Calculated properties

Calculations on wurtzite ILi with r2SCAN meta-GGA yield a volume of 33.0 Å³/atom. In the lab, ILi (Fm-3m) shows a volume of 27.00 Å³/atom (diffraction). Calculations on NaTa2O4N (Cmmm) with r2SCAN+rVV10 yield a volume of 12.4 Å³/atom. Calculations on SrCdHfSnO6 (R3) with HSE06 hybrid DFT yield a volume of 13.0 Å³/atom. With DFT (PBEsol), we obtain for RhNiAl2 (P4/mmm) (-1.2% biaxial strain in the (001) plane) a volume of 12.4 Å³/atom. Calculations on wurtzite BP (P6_3mc, no. 186) (at 2 GPa) with r2SCAN meta-GGA yield a volume of 11.5 Å³/atom. When BP (F-43m) at ambient pressure is measured, the volume is 11.68 Å³/atom (diffraction). Calculations on MgO ([001] axis strained uniaxially by -1.6%) with rev-vdW-DF2 yield a volume of 9.4 Å³/atom. Experimentally, unstrained MgO (Fm-3m) has a volume of 9.34 Å³/atom (296 K, diffraction). With r2SCAN meta-GGA, we obtain for NaGaS2 (I-42d) a volume of 22.7 Å³/atom. With r2SCAN+rVV10, we obtain for triclinic BrClI6Rb2 (P1, no. 1) a volume of 45.4 Å³/atom. With MACE-MPA-0 (machine-learned potential), we obtain for calcite-type CO3Zn a volume of 9.9 Å³/atom. In the lab, it shows a volume of 9.39 Å³/atom (diffraction). With DFT (PBE), we obtain for LaCu2 (P6/mmm) a volume of 21.0 Å³/atom. Experimentally, it has a volume of 20.76 Å³/atom (diffraction). With Stillinger-Weber (force field), we obtain for monoclinic Hg5Se2Te3 (C2, no. 5) a volume of 31.4 Å³/atom. Calculations on tetragonal ClNZn2 (P-4m2, no. 115) with r2SCAN meta-GGA yield a volume of 16.1 Å³/atom. With PET-MAD-S 1.6 (machine-learned potential), we obtain for KLiSe (P4/nmm) (-0.75% biaxial strain in the (110) plane) a volume of 24.2 Å³/atom. As measured, unstrained KLiSe (P4/nmm) has a volume of 24.62 Å³/atom (diffraction). With r2SCAN meta-GGA, we obtain for monoclinic OsP4 (C2/m, no. 12) (spin-unpolarized) a volume of 16.1 Å³/atom. Calculations on orthorhombic AlZr2 (Cmmm, no. 65) with r2SCAN meta-GGA yield a volume of 20.4 Å³/atom. With r2SCAN+U, we obtain for rhombohedral O7PbV2 (R-3, no. 148) a volume of 17.7 Å³/atom. Calculations on monoclinic BiLaO4 (C2/c, no. 15) with r2SCAN meta-GGA yield a volume of 14.5 Å³/atom. Calculations on cubic GaMn2V (Fm-3m, no. 225) with r2SCAN meta-GGA yield a volume of 13.8 Å³/atom. Experiment gives it a volume of 14.15 Å³/atom (diffraction). Calculations on BaSi2 (P4332) with r2SCAN meta-GGA yield a volume of 25.5 Å³/atom. In experiments on BaSi2 (P-3m1), the volume is 25.20 Å³/atom (diffraction). With MACE-MPA-0 (machine-learned potential), we obtain for rhombohedral GaIn3O8Zn2 (R-3m, no. 166) a volume of 12.6 Å³/atom. Calculations on rhombohedral As2BIn (R3m, no. 160) with DFT (PBEsol) yield a volume of 20.4 Å³/atom. Calculations on NiAl4 (C2/m) (at 10 GPa) with rev-vdW-DF2 yield a volume of 13.5 Å³/atom. With r2SCAN+D4, we obtain for orthorhombic BBrF6S (Pnma, no. 62) a volume of 16.1 Å³/atom. Calculations on Sr2BiCoO6 (P-1) with r2SCAN+U yield a volume of 13.2 Å³/atom.